r2SCAN+U run on MgFe3Cr8O16 [P-4m2] (remark: without LO-TO splitting) finished: highest zone-center phonon = 681 cm-1
optPBE-vdW run on monoclinic Ag2HgGeS3Te [Cm], +3% (001) biaxial strain, out-of-plane dimension fixed (remark: without LO-TO splitting) finished: highest zone-center phonon = 307 cm-1
PET-OMat-S (machine-learned potential) run on BeZn3S4 [I-42m] (remark: without LO-TO splitting) finished: highest zone-center phonon = 505 cm-1
GGA-PBEsol run on trigonal NiZn2 [P-3m1] (remark: without LO-TO splitting) finished: highest zone-center phonon = 251 cm-1
r2SCAN+D3(BJ) run on LuSb2O4Cl [P4/mmm] (remark: without LO-TO splitting) finished: highest zone-center phonon = 580 cm-1
MACE-MPA-0 (machine-learned potential) run on SnB2TiO6 [R-3] (remark: without LO-TO splitting) finished: highest zone-center phonon = 1156 cm-1
HSE run on tetragonal YScPt [P4/nmm] (remark: without LO-TO splitting) finished: highest zone-center phonon = 252 cm-1
DFT-LDA run on delafossite CuGaO2 [R-3m], -0.5% biaxial strain in the (10-10) plane (remark: without LO-TO splitting) finished: highest zone-center phonon = 749 cm-1 [experiment: unstrained CuGaO2 (rhombohedral delafossite, R-3m): highest zone-centre phonon = 729 cm⁻¹ (Raman spectroscopy)]
r2SCAN+rVV10 run on orthorhombic SrLaCuTeSe2 [Cmcm] (remark: has imaginary modes; without LO-TO splitting) finished: highest zone-center phonon = 188 cm-1
rVV10 run on PbZnTe2 [R3m], -2% biaxial strain in the (0001) plane (remark: without LO-TO splitting) finished: highest zone-center phonon = 198 cm-1
r2SCAN+rVV10 run on orthorhombic Cs5Nb2S4Cl9 [Immm] (remark: without LO-TO splitting) finished: highest zone-center phonon = 600 cm-1
r2SCAN+rVV10 run on orthorhombic Hg2CdTe2Se [Cmc2_1] (remark: without LO-TO splitting) finished: highest zone-center phonon = 186 cm-1